Q: What does an optimally tuned hybrid with spin-orbit coupling give for orthorhombic Cs2ZnBrCl3 [Pnma]?
A: The calculated band gap is 8.1 eV.

Task: estimate the GW (G0W0 from PBE) result for CuAu-ordered GaP0.5As0.5.
Answer: calculated band gap 1.7 eV
Experiment gives GaP0.5As0.5 (alloy, F-43m) a band gap of 2.0 eV (300 K).

Q: What does r²SCAN+rVV10 give for cubic Zn3BeSe4 [P-43m]?
A: The calculated band gap is 2.5 eV.

Task: estimate the HSE06@PBE result for ReNa2Cl6 [R-3] (on the lattice of ReAg2Cl6).
Answer: calculated band gap 2.7 eV